Simulation summary

formula & symmetry & system & functional & remark & computed band gap [eV] & measured \\
\hline
B19′ TiPd(0 1 0) slab & - & 11.3 Å thick & HSE06 & - & 0.00 & - \\
Pd5Pt2 & C2/m, no. 12 & - & HSE06 & - & 0.00 & - \\
NaBrI6 & R-3m, no. 166 & - & HSE06 & - & 1.97 & - \\
magnesium aluminate & Cm, no. 8 & - & r²SCAN & - & 5.47 & - \\
BaYF5 & C2/c & - & GW (G0W0 from r2SCAN) & - & 11.58 & - \\
YPd3Au3 & R-3, no. 148 & - & HSE06 & - & 0.00 & - \\
Sc3P2Bi & P63/mmc, no. 194 & - & M11-L & - & 0.00 & - \\
Ruddlesden–Popper Na2La2Ti3O10 & - & - & HSE06 & - & 3.66 & band gap 3.5 eV (powder) \\
silver niobate & C2/m, no. 12 & - & HSE06 & - & 3.07 & AgNbO3 (phase not stated): band gap 2.9 eV \\
SrGe(BO3)2 & R-3, no. 148 & - & HSE06 & - & 6.50 & - \\
CF4 & C2/c & - & HSE06 & - & 12.15 & - \\
manganese carbonate & P2/c, no. 13 & uud spin arrangement & LDA & - & 1.47 & - \\
BePbP2 & I-42d, no. 122 & - & HSE06 & - & 0.75 & - \\
HfTiSi2O8 & I-4m2, no. 119 & - & HSE06 & - & 4.24 & - \\
K3Mn2O8 & R-3m, no. 166 & - & HSE06 & - & 0.18 & - \\
Rb3TeH & Pm-3m & - & HSE12 & - & 3.72 & - \\
Na2NiO3 & C2/m & - & DD-r2SCANH & - & 2.46 & - \\
BaLa2O2 & I4/mmm & - & HSE06 & - & 0.00 & - \\
TaMo2VSi4 & Pmm2, no. 25 & - & optPBE-vdW & - & 0.00 & - \\
CsGaCrF6 & Imma & - & r2SCAN+U & - & 1.21 & - \\
CrSbF6 & R-3 & - & PBEsol & - & 1.58 & - \\
zinc-blende beryllium sulfide & F-43m, no. 216 & -0.75% isotropic strain within the (111) plane & HSE06 & - & 4.01 & unstrained BeS (F-43m): band gap 5.5 eV \\
PdS2Br6 & P-1, no. 2 & - & HSEsol & - & 2.22 & - \\
MgZn3S4 & I-42m, no. 121 & - & HSE06 & - & 3.62 & Zn0.75Mg0.25S (alloy, P63mc): band gap 3.95 eV (film, 300 K, optical transmission) \\
RbLiLa2S4 & Cmcm, no. 63 & - & HSE06 & - & 2.83 & - \\
Bi2IrO6 & P42/mnm, no. 136 & - & HSE06 & - & 0.00 & - \\
full-Heusler Ru2VGe & - & - & BLYP & - & 0.00 & - \\
Sr3V1.5Mn0.5O7 & I4/mmm, no. 139 & random solid solution & HSE06 & - & 1.95 & - \\
TiRhCuAl & F-43m & - & PBEsol & - & 0.00 & - \\
Tl3La2NdSe6 & C2/m, no. 12 & - & HSE06 & 4f levels left out & 1.93 & - \\
GaAl3As2PSb & Cm, no. 8 & - & LDA & - & 0.53 & - \\
InAl4P2Sb3 & Cm, no. 8 & - & CAM-B3LYP & - & 4.44 & - \\